Calculated properties

compound & symmetry & system & theory & remark & result & lab value \\
\hline
ZnPtRhTi & I4̄m2 & - & r²SCAN & - & optical dielectric constant (real part, 633 nm) 9.0; ε″(633 nm) 29 & - \\
MgV5Ru6 & Immm & - & r²SCAN & - & 3d-projected local density of states at the Fermi level per eV per vanadium atom 1.26; 4d-projected local density of states at the Fermi level per eV per ruthenium atom 0.41 & - \\
CuFeSb & R3m & double counting: fixed, bands: r2scan, kelvin: 600 & r²SCAN+DMFT at 600 K with a fixed double counting, paramagnetic & - & PM-state E_gap (DMFT) 0.0 eV; maximum persistent local moment μ_loc (one Cartesian component, paramagnetic DMFT) 2.60 μ_B; largest unscreened (instantaneous) local moment along one axis within DMFT 2.76 μ_B & - \\
YNiZn & Pnma & - & r²SCAN & - & stiffness matrix element C11 135 GPa; stiffness matrix element C12 78.0 GPa; stiffness matrix element C13 59.7 GPa; stiffness matrix element C22 123 GPa; stiffness matrix element C23 93.6 GPa; stiffness matrix element C33 136 GPa & - \\
ordered Cd₀.₁₂₅Mg₀.₈₇₅S₀.₆₂₅Se₀.₃₇₅ & P3m1 & - & PBEsol & - & frequency of the lowest Γ-point optical mode (negative values denote imaginary frequencies) 24.19 cm⁻¹; relative permittivity εr (electronic contribution, averaged over directions) 4.611; long-wavelength index of refraction (isotropic average) 2.147; birefringence n∥ − n⊥ relative to the optic axis -0.005 & - \\
Cu₃MnTe₂Se₂ & Cmm2 & - & r²SCAN & without LO-TO splitting & highest-frequency Γ mode without LO–TO splitting 263 cm⁻¹ & - \\
SnZn₂Ni₉ & P4/mmm & - & r²SCAN & - & optical dielectric constant (real part, 633 nm) -12; ε″(633 nm) 21 & - \\
ordered Hg₀.₇₅Zn₀.₂₅S & P4̄3m & - & r²SCAN+rVV10 & - & G 16.8 GPa; tensile modulus 46.6 GPa; Poisson's ratio 0.38; density ρ 6.92 g/cm³; K 66.3 GPa; universal anisotropy factor AU 1.1 & - \\
Ba4AuO & I41/a & - & r²SCAN & - & heat of formation -1.11 eV atom⁻¹ & - \\
HfBi₂MgO₆ & R3 & [112̄0]–[0001] shear strain: +4.5% & SevenNet-0 (machine-learned potential) & - & frequency of the lowest Γ-point optical mode (negative values denote imaginary frequencies) 68.57 cm⁻¹ & - \\
lithium europium tetraphosphate (LiEuP₄O₁₂) & C2/c & - & r²SCAN shifted to the HSE06 gap & - & refractive index nb at 589 nm 1.58; index of refraction at 589 nm along a principal axis tilted 58° from a 1.58; refractive index (589 nm, 22° from c) 1.63 & - \\
CsAcTe4 & P4/nbm & - & r²SCAN+rVV10 & - & Cs 5p orbital occupancy per atom 6.0; mean energy of the filled cesium 5p states measured from the valence band edge -8.91 eV; Ac 6d orbital occupancy per atom 2.0; Ac 5f orbital occupancy per atom 0.4; mean energy of the filled actinium 5f states measured from the valence band edge -3.15 eV; Te 5s orbital occupancy per atom 1.8 & - \\
Bi₂Sr₃LiH & Pnma & - & r²SCAN+rVV10 & - & E_hull 0.0 meV per atom; cohesive energy 3.14 eV atom⁻¹; density ρ 5.67 g/cm³; formation energy per atom including spin-orbit coupling -1.000 eV atom⁻¹ & - \\
VPdB & Cmcm & - & r²SCAN & - & volume-normalised absorption cross-section of a small spherical particle in water over 400–700 nm 13 μm²/μm³; volume-normalised absorption cross-section of a small spherical particle in water over 700–1350 nm 3.8 μm²/μm³ & - \\
WO3 & I-42d & (301) surface & r²SCAN & - & specific surface energy 0.70 J/m² & - \\
AgSnO₅As & C2/c & - & r²SCAN & - & hole effective mass along the b axis 2.8 m_0; effective mass of holes in a direction inclined at 8° to [101] 4.8 m_0; effective mass of holes in a direction inclined at 11° to [101̄] 5.3 m_0 & - \\
BiTeI on SiH & - & - & r²SCAN+rVV10 & - & interlayer binding energy 7.29 meV/Å^2; d_interlayer 2.91 Å; dipole-induced potential step at the interface -0.0198 eV & - \\
AuSeBr & Pnma & - & r²SCAN+rVV10 & - & E_hull 0.0 meV per atom; cohesive energy 2.85 eV atom⁻¹; density ρ 7.62 g/cm³; formation energy per atom including spin-orbit coupling -0.190 eV atom⁻¹ & - \\
C₃H₅AuClN & P2₁/m & - & r²SCAN+rVV10 & doubtful: it includes the strain energy of another functional's geometry & heat of formation -0.14 eV atom⁻¹ & - \\
Ti₀.₇₅Cr₀.₂₅Rh₃ & Pm3̄m & disordered solid solution & r²SCAN & - & mean abs. μ_spin in Ti spheres 0.10 μ_B; mean abs. μ_spin in Cr spheres 2.61 μ_B & - \\
TiGeO₄ & P2₁/c & F(O) center, 4e Wyckoff site, (x, y, z) = (0.16, 0.19, 0.36) & r²SCAN with HSE06 band edges & further charges may be stable & photoluminescence linewidth at 300 K for recombination of a valence-band hole with the defect in charge state 0 0.62 eV & - \\
FrCl₅ & C2/m & - & r²SCAN+rVV10 & - & energy separation between the two highest valence bands 0.04 eV & - \\
InGeSe & R-3m & P on Se's site & HSE06 & - & acceptor ionization energy (0/-) 0.02 eV; E_CBM - E(0/-) 0.72 eV & - \\
SnSb₂Te₄ & R3̄m & 6 GPa & rev-vdW-DF2 & - & volume 29.1 Å³ per atom & SnSb2Te4 (R-3m) at ambient pressure: volume = 31.94 Å³/atom (diffraction) \\